compound & space group & system & functional & remark & result & observed \\
\hline
PtZr$_7$Si$_8$ & Cm & - & PET-OMAD-S (machine-learned potential) & - & volume per atom 17 Å³ per atom & - \\
MnCuKCl$_6$ & C2 & - & r2SCAN+U+rVV10 & - & Curie–Weiss θ 18 K & - \\
ZnPt$_4$Ca$_2$Ge$_3$ & P$\bar{4}$m2 & - & r2SCAN & - & Fermi-level density of states 0.50 per eV per atom & - \\
Y$_2$MnBBi & Cm & - & r2SCAN+rVV10 & - & formation enthalpy -0.6 eV per atom & - \\
L12 Pt$_3$Y & Pm$\bar{3}$m & (111) surface plane & r2SCAN & - & surface energy γ 1.7 J/m^2 & - \\
lanthanum tungsten nitride & P4mm & - & r2SCAN & - & electron occupation of the 2p subshell per nitrogen atom 4.0; occupied N 2p band centre relative to E$_F$ -3.09 eV & - \\
C$_8$H$_7$O$_2$RbTe & P2$_1$/c & - & r2SCAN+rVV10 & - & electron effective mass 7.20 m0 & - \\
perovskite MoCaO$_3$ & - & - & r2SCAN+U, with HSE06's ε∞ & - & static relative permittivity 23 & - \\
crystalline Zr$_3$HfC$_4$/amorphous HfO$_2$, with 7 O/nm² at the interface & - & - & r2SCAN with HSE06 band edges & a learned potential made the glass; doubtful & barrier height Φ$_{Bp}$ 4.392 eV & - \\
Pb$_6$S$_2$Te$_3$Se & Cm & - & r2SCAN & doubtful & electron effective mass 0.18 m0 & - \\
ordered NiGa$_{0.5}$Al$_{0.5}$ & P4/mmm & - & r2SCAN & - & imaginary part of the interband dielectric function at 3 eV 10; imaginary part of the interband dielectric function at 5 eV 7.4 & - \\
NbNi$_2$BO$_6$ & Pnma & - & r2SCAN+U & - & volume per atom 10 Å³ per atom & volume 9.73 Å³/atom (diffraction) \\
PdRu$_6$P$_4$ & P$\bar{6}$m2 & - & r2SCAN & - & electron occupation of the 4d subshell per ruthenium atom 7.3; occupied Ru 4d band centre relative to E$_F$ -2.75 eV; electron occupation of the 4d subshell per palladium atom 9.3; occupied Pd 4d band centre relative to E$_F$ -2.33 eV; electron occupation of the 3p subshell per phosphorus atom 3.3; occupied P 3p band centre relative to E$_F$ -5.14 eV & - \\
Cu$_4$Sc$_3$Y & P4/mmm & - & r2SCAN & - & NN Sc–Cu separation 2.78 Å; NN Y–Cu separation 2.93 Å & - \\
ThB4O8 & C2/c & - & r2SCAN & - & static relative permittivity 13 & - \\
InPt$_4$Gd & F$\bar{4}$3m & (331) surface plane & r2SCAN & - & surface energy γ 1.4 J/m^2 & - \\
VCrCsCl$_6$ & P312 & (11$\bar{2}$0) surface plane, 6.2-Å-thick slab & HSE06 & - & surface electron affinity χ 4.3 eV & - \\
Sn$_2$PuNaTe$_4$ & P2/m & - & r2SCAN+rVV10 shifted to the HSE06 gap & - & calculated onset energy in excess of the band gap E$_g$ 0.20 eV; lowest photon energy with direct absorption coefficient α$_{dir}$ ≥ 10 μm⁻¹ 2.48 eV; α at 589 nm (direct transitions only) 5.3 per μm; photovoltaic efficiency limit of a 0.5 μm film from direct optical transitions 26.2 % & - \\
PtBaBr$_5$ & C2/c & - & r2SCAN+rVV10 & - & width of the hyperbolic region 1.77 eV; mean interband ε″ (800–2500 nm) 0.37 & - \\
Ti4MnIr5 & P4/mmm & 193Ir Mössbauer spectrum & r2SCAN & - & mean isomer shift δ with respect to metallic iridium 1.14 mm/s & - \\
ZnHf$_2$N & P6$_3$/mmc & at 1.5 GPa & HSE06 & - & wavenumber of the lowest-lying optical phonon at the Brillouin zone centre (negative if imaginary) 48.51 1/cm & - \\
Ti$_2$ZnSrN$_4$ & P4mm & - & MACE-MPA-0+D3(BJ) (machine-learned potential) & - & wavenumber of the lowest-lying optical phonon at the Brillouin zone centre (negative if imaginary) -226.6 1/cm & - \\
Cu$_2$WS$_4$(001)/GeSb$_2$Te$_4$(0001) & - & - & r2SCAN+rVV10 with HSE06 band edges & - & valence band offset ΔE$_v$ (positive if lower in GeSb$_2$Te$_4$) -1.60 eV; conduction band offset ΔE$_c$ (positive if lower in GeSb$_2$Te$_4$) 0.469 eV & - \\
rock salt sodium iodide & - & - & PBE+D3 & - & bulk modulus B$_0$ 19 GPa & bulk modulus 14.5 GPa \\